Simulation summary

| formula | space group | system | functional | result | expt. |
|---|---|---|---|---|---|
| MoNiSi | Pnma | - | DFT-r2SCAN | magnetic moment 0.0 Bohr magnetons per atom | - |
| Sr2SnB6S12 | R-3 | - | DFT-HSE06 | computed energy band gap 2.4 eV | - |
| B2O3 | P21/m | - | r²SCAN+rVV10 | ρ 2.09 g/cm3; energy relative to competing phases 49 meV/atom; cohesive energy per atom 6.76 eV/atom | B2O3 (amorphous): density 1.81 g/cm³ (298 K); B2O3 (phase not stated): cohesive energy 6.4943 eV per atom (single crystal, 0 K) |
| BaIn2Po4 | I422 | - | DFT-r2SCAN | mean atomic volume 41 Å³/atom | - |
| NaCa2MgPd2Cd4 | P4/mbm | pH: 7 | a Pourbaix diagram (r²SCAN, with tabulated energies of ions and oxides) | thermodynamic driving force for aqueous decomposition at pH 7 and a potential of 0 V 1.55 eV/atom; fraction of non-O, non-H atoms dissolved or released as gas at pH 7 and 0 V 60 %; volume ratio of oxygen-containing solid products to the parent phase at pH 7 and 0 V 0.0 | - |
| ordered Sn0.5Ge0.5Cl2 | Amm2 | - | DFT-HSE06 | computed minimum direct energy gap 1.71 eV | - |
| TiVFeSb | F-43m | - | DFT-r2SCAN | largest site-resolved magnetic moment 2.68 Bohr magnetons; spontaneous magnetization 0.72 T; Fermi-level spin polarization magnitude 6 %; ferromagnetic stabilization energy relative to the lowest competing magnetic order 47 meV per magnetic atom | - |
| AgAu | P4/mmm | - | PET-OMAD-S (machine-learned potential) | polycrystalline transverse sound velocity 1.589 km/s; θ_D from elastic constants 208.4 K | - |
| VNiP | P4/nmm | - | DFT-PBEsol | formation enthalpy -0.8 eV/atom | - |
| Zr6RuPb2 | P-62m | - | r²SCAN with the coupling to phonons | r2SCAN Sommerfeld coefficient 49.04 mJ/(mol K²) | - |
| LaNb2VO6 | P1 | - | DFT-r2SCAN | formation enthalpy -2.9 eV/atom | - |
| LiCrTe2 | P-3m1 | - | r²SCAN+rVV10 | electron DOS mass 4.08 m0; electron effective mass in the lightest direction 0.74 m0; electron effective mass in the heaviest direction 4.44 m0; vertical energy gap from the conduction band edge to the next band up 0.59 eV; hole DOS mass 2.20 m0; effective hole mass m_h* along the direction of smallest mass 0.29 m0 | - |